SrCu3Si2 [P6/mmm, no. 191] by r²SCAN => average volume per atom 16.0 Å³/atom
Ag4CuPd3O8 [C2/m, no. 12] by r2SCAN+U => average volume per atom 13.1 Å³/atom
Ho5O4(TeO3)2Cl3 [C2/m, no. 12] by r²SCAN => average volume per atom 16.4 Å³/atom
V2CoIrSi2 [Pm, no. 6] by r²SCAN => average volume per atom 14.3 Å³/atom
AsSeCl [P3m1, no. 156] by HSE06+D3 => average volume per atom 24.3 Å³/atom
Li3PO4 [I-42m, no. 121] by PET-OMat-S (machine-learned potential) => average volume per atom 9.9 Å³/atom; vs measured: Li3PO4 (Pnma): volume 9.93 Å³/atom (diffraction)
Ca2Ni3RhGa4 [P-4m2, no. 115] by r²SCAN => average volume per atom 16.7 Å³/atom
ThNiAs [I41md, no. 109] by r²SCAN => average volume per atom 19.7 Å³/atom
SrGaB2O6 [R-3, no. 148] by r²SCAN => average volume per atom 11.4 Å³/atom
TiRuRhSn [F-43m, no. 216] by r²SCAN => average volume per atom 15.6 Å³/atom
Y11Mg9Ag4 [Cmmm, no. 65] by r²SCAN => average volume per atom 26.4 Å³/atom
Nb14RhPd [Cmmm] by r²SCAN => average volume per atom 17.5 Å³/atom
ZnY2SiN4 [I-42m, no. 121] by vdW-DF => average volume per atom 14.9 Å³/atom
AlSe [P-62c, no. 190] by r2SCAN+rVV10 => average volume per atom 25.8 Å³/atom
CdGaCl4 [P-1] by r2SCAN+rVV10 => average volume per atom 26.8 Å³/atom
YbTaO4 [I41/amd, no. 141] by HSE06 => average volume per atom 14.0 Å³/atom; vs measured: YbTaO4 (P2/c): volume 11.96 Å³/atom (diffraction)
Mn4Fe2GaGe [Amm2] by r²SCAN => average volume per atom 13.0 Å³/atom
BaPrCuTe3 [Cmcm] by r2SCAN+rVV10 => average volume per atom 32.5 Å³/atom
BaCu4P2 [R-3m], -3% biaxial strain in the (0001) plane by r²SCAN => average volume per atom 16.0 Å³/atom
rhabdophane-type SmPO4 by r2SCAN+rVV10 => average volume per atom 14.9 Å³/atom; vs measured: SmPO4 (P21/c): volume 11.85 Å³/atom (diffraction)
HfTiRh2 [Fm-3m, no. 225] by r²SCAN => average volume per atom 16.0 Å³/atom
FeF4 [C2/c, no. 15] by r2SCAN+U => average volume per atom 12.5 Å³/atom
Au4Cu3Zn [I4/mmm, no. 139] by PBEsol => average volume per atom 14.5 Å³/atom
ZnTeO3 [P21/c, no. 14] by r²SCAN => average volume per atom 14.6 Å³/atom; vs measured: ZnTeO3 (Pbca): volume 14.46 Å³/atom (diffraction)